Simulation summary

ordered Rb0.5K0.5FeSe2 (C2), Pb-for-Fe substitution (site 2 of 2), 1 out of 8 by HSE06 → calculated largest spacing between adjacent energy levels near the Fermi level 1.133 eV, calculated highest occupied to lowest unoccupied eigenvalue gap 1.133 eV, total spin magnetic moment of the cell 4 Bohr magnetons, maximum spin magnetic moment on a single atom 3.757 Bohr magnetons
γ-InSe (R3m), uniaxial strain ∥ [1-100]: -3%, transverse dimensions constant by r2SCAN+D3(BJ) → wavenumber of the lowest-lying optical phonon at the Brillouin zone centre (negative if imaginary) 40.37 cm⁻¹
cubic SrO(100)/hexagonal GaN(10-10) interface by r2SCAN+rVV10 with HSE06 band edges → valence band offset of SrO with respect to GaN -1.24 eV, conduction band offset of SrO with respect to GaN 0.339 eV
Ca2CuInRh (1 1 0) surface (Imm2), top layer In, then Ca and, on the other side, top layer Ca, then RhCu by r2SCAN → average surface formation energy 1.05 J/m^2, mean tensile surface stress τ (in-plane average) 1.1 N/m
GeHf3O8 (Pmmm) by r2SCAN → wavenumber of the lowest-lying optical phonon at the Brillouin zone centre (negative if imaginary) 57.75 cm⁻¹, mean high-frequency relative permittivity 4.450, n_∞ (orientational average) 2.110
Sb2OSe2 (C2/m), electrons by HSE06 + SOC → maximum power factor divided by relaxation time at 300 K 17 ×10¹⁰ W/(m K² s), maximum power factor divided by relaxation time at 600 K 32 ×10¹⁰ W/(m K² s), maximum power factor divided by relaxation time at 900 K 43 ×10¹⁰ W/(m K² s)
GaY3Zn2 (P-3m1) by r2SCAN → shear modulus 41.1 GPa, Young's modulus E 102 GPa, Poisson's coefficient ν 0.25, mass density 5.69 g cm⁻³, bulk modulus 67.3 GPa, universal anisotropy index A^U 0.64
AgAuIn (1 0 0) surface (P4/nmm), 8.9-Å-thick slab by HSE06 (remark: doubtful) → vacuum work function 4.21 eV
AlCs2H6Li (P-3m1) by r2SCAN → E above hull 0.0 meV per atom, cohesive energy E_c 2.44 eV per atom, mass density 3.13 g cm⁻³
kesterite-type Cu2GeS4Zn, -2% [110] uniaxial strain by r2SCAN → calculated band-gap energy 1.08 eV; vs measured: unstrained Cu2GeS4Zn (I-4): band gap = 2.25 eV (single crystal, spectroscopic ellipsometry at room temperature)
AgAl2CuS4 (I-42m) by r2SCAN → in-plane (ab) hole effective mass 1.6 mₑ, m*_h,∥c 1.2 mₑ
GeO4Pd (C2/m), native O interstitial, host decomposition products as atomic reservoirs by r2SCAN+rVV10 with HSE06 band edges → energy of defect formation with the Fermi level at the gap centre 2.08 eV
Y4Ni10Ga21 (C2/m) by r2SCAN → ΔH_f -0.53 eV per atom
Ba2O21Ta6Te2 (C2/m), free carriers (electrons) by r2SCAN + SOC → Seebeck coefficient S at T = 900 K and doping concentration 1e+18 cm⁻³ -754 μV/K, Seebeck coefficient S at T = 900 K and doping concentration 1e+19 cm⁻³ -556 μV/K, Seebeck coefficient S at T = 900 K and doping concentration 1e+20 cm⁻³ -359 μV/K, Seebeck coefficient S at T = 900 K and doping concentration 1e+21 cm⁻³ -169 μV/K
MoN (P63/mmc), (11-20) biaxial strain, ε_∥ = +2.4%, ε_⊥ = 0 by PBEsol → wavenumber of the lowest-lying optical phonon at the Brillouin zone centre (negative if imaginary) 96.12 cm⁻¹
Al3Pu (R-3m), uniaxial strain ∥ [11-20]: +3.6%, transverse dimensions constant by PBEsol (remark: not the ground state) → net magnetic moment μ 1.36 μB/atom
ordered In0.5Ga0.5Se0.5S0.5 (R3m) by HSE06+D3 → ΔH_f -0.64 eV per atom
antiperovskite Mn3NNi (1 1 0) surface, top layer MnNiN, then 2 Mn and, on the other side, top layer 2 Mn, then MnNiN by r2SCAN → average surface formation energy 1.78 J/m^2, mean tensile surface stress τ (in-plane average) 1.3 N/m
MnPd4Ti3 (P4/mmm) by r2SCAN (remark: elastically unstable) → 11 component of the elastic stiffness tensor in Voigt notation 132 GPa, 12 component of the elastic stiffness tensor in Voigt notation 139 GPa, 13 component of the elastic stiffness tensor in Voigt notation 120 GPa, 33 component of the elastic stiffness tensor in Voigt notation 166 GPa, 44 component of the elastic stiffness tensor in Voigt notation 72.7 GPa, 66 component of the elastic stiffness tensor in Voigt notation 94.2 GPa
GeO4W (P213) by r2SCANh, of the electrons alone, at long wavelengths → birefringence 0.000, optical refractive index 1.903
ScHfRhZn (P4mm) by r2SCAN (remark: metallic, and in good metals electrons carry most of the heat) → carrier thermal conductivity LσT at 300 K calculated with PBEsol 15 W m-1 K-1, bulk-to-shear modulus ratio 2.83, speed of longitudinal sound waves 4.31 km s⁻¹, transverse sound velocity 2.11 km s⁻¹, mean sound velocity v_m 2.37 km s⁻¹, Debye temperature T_D 272 K, κ_min 0.70 W m-1 K-1
cubic Cl6K2Sn by r2SCAN+rVV10 → E above hull 6 meV per atom, cohesive energy E_c 3.25 eV per atom, mass density 2.82 g cm⁻³, formation enthalpy with spin-orbit coupling -1.787 eV per atom; vs measured: density = 2.7 g/cm³ (cubic I1_1), formation enthalpy = -1477 kJ/mol, or -1.7009 eV/atom (298 K)
Ba2BiO5Rb (Immm), temp. 300 K by r2SCAN → median mean free path of heat-carrying phonons 7.4 nm, median speed of heat-carrying phonons 2.2 km s⁻¹, κ-weighted median phonon relaxation time 3.5 ps
Ga2Mn (P4/mmm) by PBEsol → net magnetic moment μ 0.41 μB/atom